Calculated properties

Task: estimate the LDA result for Ge3Si (Pmma).
Answer: theoretical direct band gap 0.538 eV

Experimentally, unstrained ZrS3 (ZrSe3 type, P21/m) has a smallest direct gap of 2.57 eV (single crystal, E perpendicular to b, optical absorption).
Q: What does LDA give for ZrS3 (P2_1/m) (-1.5% [001] uniaxial strain)?
A: The theoretical direct band gap is 1.042 eV.

Q: What does DD-r2SCANH give for C6H14P4O4Te2 (P-1) (-2.4% biaxial strain in the (001) plane)?
A: The theoretical direct band gap is 1.592 eV.

Q: What does HISS give for MgAg2TiSe4 (I-4)?
A: The theoretical direct band gap is 2.779 eV.

Q: What does HSE06 give for BaHfP2O8 (P-3m1) (under biaxial strain of +1.5% in the (0001) plane, other dimensions fixed)?
A: The theoretical direct band gap is 6.181 eV.

Q: What does PBEsol+D3(BJ)+SOC give for ordered BeS0.5Te0.5 (I-42d)?
A: The theoretical direct band gap is 1.952 eV.

When Al0.75Ga0.25N (alloy, wurtzite, P63mc) is measured, the band gap is 5.25 eV (film, 300 K, deep-UV photoluminescence).
Task: estimate the HSE06 result for GaAl3N4 (R3m) (+2% biaxial strain in the (0001) plane, other dimensions held).
Answer: theoretical direct band gap 4.223 eV

Q: What does MGGAC give for Cs2AgAs (Cmcm) (+1.5% biaxial strain parallel to (001))?
A: The theoretical direct band gap is 1.525 eV.

Q: What does sX-LDA give for Ga5PAs3Sb (Imm2)?
A: The theoretical direct band gap is 0.783 eV.

Task: estimate the BEEF-vdW result for RbY2InS4 (P-6m2).
Answer: theoretical direct band gap 2.525 eV

Q: What does GGA-PBEsol give for spinel GeSi2N4 (2.5 GPa)?
A: The theoretical direct band gap is 3.260 eV.

In experiments on unstrained InS (orthorhombic, Pnnm), the smallest direct gap is 2.58 eV (single crystal, 10 K, optical absorption).
Q: What does HSE06 give for InS (Pnnm) (+0.5% biaxial strain in the (100) plane)?
A: The theoretical direct band gap is 2.522 eV.

Task: estimate the r²SCAN result for Pb6S2SeTe3 (C2/m) (+0.75% biaxial strain parallel to (001)).
Answer: theoretical direct band gap 0.915 eV

In the lab, Al2Se3 (wurtzite, P63mc) at ambient pressure shows a band gap of 3.1 eV (298 K).
Task: estimate the evGW0@PBEsol result for Al2Se3 (Pna2_1) (3 GPa).
Answer: theoretical direct band gap 1.693 eV

Task: estimate the HSEsol result for Mg4Nb2O9 (P3).
Answer: theoretical direct band gap 3.809 eV

Task: estimate the HSE12s result for a two-dimensional structure of Sn2PtS6 (C2/m) (number of layers: 2).
Answer: theoretical direct band gap 2.603 eV